First-principles data

Q: What does r2SCAN give for niobium vanadium nickel carbide (Nb6V3Ni3C2) in Imm2, orthorhombic?
A: The theoretical density is 7.91 g cm⁻³, the decomposition energy ΔEd (compound minus competing phases) is -6 meV atom⁻¹, the cohesive energy per atom is 6.22 eV atom⁻¹ and the DOS at EF is 0.60 per eV per atom.

Task: estimate the HSE06 with spin-orbit coupling where it matters, over all directions result for AlSiS in R-3m, rhombohedral.
Answer: electron effective mass 0.59 m₀

Task: estimate the r2SCAN result for CaMgAu2 in R-3m.
Answer: hyperbolic bandwidth 0.00 eV and mean ε2 over 800–2500 nm (interband only, no Drude term) 20

Task: estimate the r²SCAN+rVV10 with HSE06 band edges result for Si incorporated on the B sublattice (Si_B) in CaB5O8(OH)·H2O in P2_1/c, monoclinic (Wyckoff position 4e (0.32, 0.05, 0.65), at the chemical potential limit most favorable to the defect).
Answer: E_form (EF at midgap) 1.87 eV

Q: What does HISS give for the intermetallic Ta6Mo(10-11) surface in R-3, rhombohedral (thickness t = 8.2 Å) (remark: doubtful: it includes the strain energy of another functional's geometry)?
A: The surface energy is 3.22 J m⁻².

Q: What does HSE06 give for AuTe2Cl in Cmcm, orthorhombic?
A: The computed electronic band gap Eg with SOC included is 0.00 eV.

Task: estimate the r2SCAN result for BaSi2O5 in Pnma.
Answer: Fröhlich polaron constant α of conduction electrons 3.20, polaron binding energy E_pol (electron) 158 meV, electron-polaron mass m_pol 0.95 m₀, Fröhlich coupling constant α for holes 9.73 and mean energy of the longitudinal polar phonons 47 meV

Q: What does r2SCAN give for calcium lead magnesium oxide (CaPbMgO4) in Imma, orthorhombic?
A: The mh* along c is 1.8 m₀, the hole eff. mass (b direction) is 3.4 m₀ and the hole mass along the a-axis is 4.9 m₀.

Task: estimate the r²SCAN+SOC result for mobile electrons in Sr3Si2B6O16 in P-1, triclinic.
Answer: thermopower at 900 K for a doping level of 1e+18 cm⁻³ -566 uV/K, thermopower at 900 K for a doping level of 1e+19 cm⁻³ -369 uV/K, thermopower at 900 K for a doping level of 1e+20 cm⁻³ -187 uV/K and thermopower at 900 K for a doping level of 1e+21 cm⁻³ -87 uV/K

Q: What does r2SCAN give for SnGeSi2 in I-42d?
A: The electronic contribution to the dielectric constant is 14.2, the lattice contribution to the static dielectric constant is 0.11, the refractive index (RI) is 3.77, the optical birefringence is 0.018, the reflectivity below the band gap is 0.337 and the optical polarizability is 18.7 Å³ per formula unit.

Task: estimate the revTPSS result for tetra-auricupride (AuCu) (-0.8% axial strain in the [001] direction).
Answer: atomic volume 14.1 A^3/atom
In experiments on unstrained AuCu (P4/mmm), the volume is 14.39 Å³/atom (diffraction).

Task: estimate the r²SCAN+rVV10 shifted to the HSE06 gap result for C2H6N10 in P-1.
Answer: lowest photon energy with direct absorption coefficient α_dir ≥ 1 μm⁻¹ 5.75 eV, computed E_onset − Eg 0.05 eV, lowest photon energy with direct absorption coefficient α_dir ≥ 10 μm⁻¹ 6.04 eV, absorption coefficient at 589 nm from direct transitions 0.00 per μm and theoretical maximum power conversion efficiency of a 0.5 μm thick solar cell from direct absorption 0.0 %

Task: estimate the r2SCAN result for amorphous (Ta2O5)0.7(La2O3)0.15(Sc2O3)0.15 (remark: a learned potential made the glass).
Answer: low-frequency dielectric constant 17.6

Q: What does r2SCAN give for half-Heusler ScPtSb in F-43m (at 600 K)?
A: The 50% thermal conductivity accumulation frequency at 100 nm grain size is 64 cm-1 and the 90% thermal conductivity accumulation frequency at 100 nm grain size is 137 cm-1.

Task: estimate the HSE06 result for intermetallic ZrCuInAl in Pmmm, orthorhombic.
Answer: heat of formation -0.36 eV atom⁻¹

Q: What does HSE06 give for lithium actinium tungsten oxide (LiAc2WO6) in P2_1/c, monoclinic?
A: The computed bandgap is 1.60 eV.

Q: What does r²SCAN+rVV10 give for Cd2ZnS3 in Cmc21?
A: The rigidity modulus is 21 GPa and the elastic modulus is 57 GPa.

Q: What does r2SCAN give for Sc2CS in P-4m2, tetragonal?
A: The atomic volume is 19.8 A^3/atom.

Task: estimate the PBEsol result for silver gallium selenide (AgGaSe2) in Amm2, orthorhombic.
Answer: atomic volume 21.6 A^3/atom
As measured, AgGaSe2 (I-42d) has a volume of 24.26 Å³/atom (diffraction).

Task: estimate the r²SCAN+SOC result for electrons in CH4LiO3P in P21/c.
Answer: (PF/τ)_max (300 K) 3.2 ×10¹⁰ W/(m K² s), (PF/τ)_max (600 K) 8.8 ×10¹⁰ W/(m K² s) and (PF/τ)_max (900 K) 15 ×10¹⁰ W/(m K² s)

Task: estimate the HSE06 result for CdSn2O2Br2 in C2/m.
Answer: computed Eg^dir 2.88 eV, computed electronic band gap Eg with SOC included 2.76 eV and computed minimum vertical band gap in the presence of SOC 2.87 eV

Task: estimate the r²SCAN+rVV10 result for cubic ScPt3(100) on top of rock-salt LiF(100), lattice match 2 (remark: this method failed a lab check: work of separation).
Answer: ideal work of separation (W_sep) 0.492 J m⁻²

Task: estimate the r²SCAN+rVV10 result for SrHfS4 in P42/mmc.
Answer: atomic volume 21.3 A^3/atom

Task: estimate the r2SCAN result for the Ba3Ga10GeO20(0 1 0) surface in C2/m, monoclinic (outermost layer 2 O, subsurface 2 Ga).
Answer: surface energy 1.77 J m⁻²